Compound & Space group & Case & Method & Remark & Result & experiment \\
\hline
CsS$_3$ & P$\bar{1}$ & conduction electrons & HSE06 with spin–orbit coupling & - & thermopower at 300 K for a doping level of 1e+18 cm⁻³ -586 μV K⁻¹; thermopower at 300 K for a doping level of 1e+19 cm⁻³ -388 μV K⁻¹; thermopower at 300 K for a doping level of 1e+20 cm⁻³ -196 μV K⁻¹; thermopower at 300 K for a doping level of 1e+21 cm⁻³ -29 μV K⁻¹ & - \\
CaV2O6 & C2/m & Ni on V's site & r²SCAN with HSE06 band edges & - & transition level ε(−/2−) measured from the VBM 3.65 eV; transition level ε(−/2−) measured down from the CBM 0.86 eV & - \\
PbGeSi$_4$ & P3m1 & - & HSE & - & wavenumber of the lowest-lying optical phonon at the Brillouin zone centre (negative if imaginary) 30.55 cm-1 & - \\
P6$_3$mc MgTe (11$\bar{2}$0) deposited on I4/mmm Sr$_3$Ti$_2$O$_7$ (001) & - & - & r²SCAN+rVV10 & - & work of interfacial separation 0.726 J/m2; minimum interfacial distance 1.99 Å; interface dipole Δ 3.22 eV & - \\
Na2Sb2(C2O4)F6 & C2/c & electrons & HSE06 with spin–orbit coupling & The electrons are so heavy that they may hop rather than move in bands, which the calculation assumes & thermopower at 900 K for a doping level of 1e+18 cm⁻³ -784 μV K⁻¹; thermopower at 900 K for a doping level of 1e+19 cm⁻³ -585 μV K⁻¹; thermopower at 900 K for a doping level of 1e+20 cm⁻³ -386 μV K⁻¹; thermopower at 900 K for a doping level of 1e+21 cm⁻³ -183 μV K⁻¹ & - \\
SrTm$_2$O$_4$ & Pnma & - & HSE & 4f levels left out & computed band gap 5.4 eV & - \\
Mg$_6$ZrO$_8$ & Fm$\bar{3}$m & Mg vacancy ($\mathrm{V_{Mg}}$) & r²SCAN with HSE06 band edges & The perfect crystal gains by a distortion that a defect or a carrier set off in another calculation, so it is probably unstable at 0 K, and these numbers are for the undistorted form & unpaired electron count at charge -1 1; unpaired electron count at charge -2 0.00 & - \\
rhombohedral ZnIn2S4 & R3m & +0.5% biaxial strain in the (0001) plane & r²SCAN+D3(BJ)-ATM & - & atomic volume 23 Å³/atom & unstrained ZnIn2S4 (R3m): volume = 22.65 Å³/atom (diffraction) \\
R-3c Ti2O3(0001) on P-3m1 Pr2O2S(0001) & - & - & r²SCAN+rVV10 & this method failed a lab check: work of separation & work of interfacial separation 1.11 J/m2 & - \\
Sr$_4$ZnTl & P4/mmm & - & MACE-MPA-0 (machine-learned potential) & without LO-TO splitting & highest-frequency Γ mode without LO–TO splitting 101 cm-1 & - \\
CdZn$_3$Se$_4$(001) slab & P$\bar{4}$m2 & a half-occupied layer of Zn termination above Se and Cd, from the bulk band edges & HSE & - & surface ionization potential (IP) 5.9 eV & - \\
Hf$_3$Ta$_2$GaC$_2$ & Cm & - & GGA-PBEsol & - & atomic volume 16 Å³/atom & - \\
TiMo$_7$(001) slab & P4/mmm & - & r²SCAN & - & surface energy 3.4 J/m2 & - \\
amorphous Si41H38N21 at 2.170 g/cm³ & - & - & r²SCAN+rVV10 & a learned potential made the glass & pressure (p) 3.2 GPa & - \\
Ca$_2$Bi$_2$Se$_5$ & P$\bar{3}$m1 & - & r²SCAN+rVV10 & - & elastic stiffness C11 89.0 GPa; elastic stiffness C12 24.4 GPa; elastic stiffness C13 22.4 GPa; elastic stiffness C33 46.7 GPa; elastic stiffness C44 23.3 GPa; elastic stiffness C14 -9.8 GPa & - \\
Pt2Cu5Au2 & C2/m & - & r²SCAN & - & absorption cross section per particle volume (C$_{abs}$/V) for a small sphere immersed in water, 400 to 700 nm 20 μm²/μm³; absorption cross section per particle volume (C$_{abs}$/V) for a small sphere immersed in water, 700 to 1350 nm 4.4 μm²/μm³ & - \\
Ho2Co3Ge5 & C2/c & - & r²SCAN & - & Ge 4p electron count per atom (filled states) 2.9; centroid of the occupied Ge 4p PDOS (E$_F$ = 0) -3.82 eV & - \\
w-BN & P6$_3$mc & ε_[11$\bar{2}$0] = +1.2%, uniaxial & DD-r²SCANH & - & computed band gap 7.3 eV & unstrained BN (hexagonal, P63/mmc): band gap = 5.9 eV \\
La$_2$ZnSnO$_6$ & R$\bar{3}$ & - & HSE & - & ε$_∞$ 4.29; refractive index 2.07; double refraction 0.079; below-gap reflectance 0.122; electronic polarizability volume 16.3 Å³ per formula unit & - \\
CsLiAuSb & R3m & - & r²SCAN+rVV10 & - & Cs 5p electron count per atom (filled states) 6.0; centroid of the occupied Cs 5p PDOS (E$_F$ = 0) -10.64 eV; Au 5d electron count per atom (filled states) 9.8; centroid of the occupied Au 5d PDOS (E$_F$ = 0) -5.15 eV; Sb 5s electron count per atom (filled states) 1.7; centroid of the occupied Sb 5s PDOS (E$_F$ = 0) -10.03 eV & - \\
LaCu$_2$Al$_2$ & I4/mmm & - & r²SCAN & - & interband contribution to ε$_2$ at 3 eV 10; interband contribution to ε$_2$ at 5 eV 7.8 & - \\
SrNiPuS3 & Cmcm & - & r²SCAN & - & bandgap calculated with spin–orbit coupling (SOC) 0.00 eV & - \\
L12 Ni$_3$Al(311) slab & - & 6.4 Å thick film & r²SCAN & - & magnetic moment 0.2 Bohr magnetons per atom & - \\
MgNi$_5$ & P$\bar{6}$2m & - & MACE-MPA-0 (machine-learned potential) & without LO-TO splitting & highest-frequency Γ mode without LO–TO splitting 303 cm-1 & - \\
double perovskite Sr$_2$LuNbO$_6$ & - & holes & r²SCAN with spin–orbit coupling & - & thermopower at 300 K for a doping level of 1e+18 cm⁻³ 719 μV K⁻¹; thermopower at 300 K for a doping level of 1e+19 cm⁻³ 522 μV K⁻¹; thermopower at 300 K for a doping level of 1e+20 cm⁻³ 330 μV K⁻¹; thermopower at 300 K for a doping level of 1e+21 cm⁻³ 163 μV K⁻¹ & - \\
MgZrTe$_2$ & P6$_3$/mmc & at 1 gigapascals & PET-OMAD-S (machine-learned potential) & - & atomic volume 24 Å³/atom & - \\
alpha-YSF & P4/nmm & N on S's site & r²SCAN with HSE06 band edges & - & unpaired electron count at charge +2 1; unpaired electron count at charge +1 0.00; unpaired electron count at charge -1 0.00 & - \\
Zr4CuAl & P4/mcc & - & r²SCAN & - & shear modulus 20.9 GPa; elastic modulus (E) 58.8 GPa; Poisson's ratio ν 0.41; density 6.29 g/cm3; K 103 GPa; universal anisotropy factor A$_U$ 0.74 & - \\
TiMn$_2$Al$_5$ & I4/mmm & - & r²SCAN & - & magnetic moment 0.7 Bohr magnetons per atom & - \\
BaLa$_4$(101) slab & I4/mmm & 11.0 Å thick film & r²SCAN & - & workfunction 2.7 eV & - \\
BaSr$_2$S$_3$ & C2/c & - & HSE & - & atomic volume 29 Å³/atom & - \\
Ba$_2$MgAsP & Cmc2$_1$ & - & r²SCAN+rVV10 & - & average Bader charge of Ba 1.29 e; average Bader charge of Mg 1.55 e; average Bader charge of As -2.01 e; average Bader charge of P -2.11 e & - \\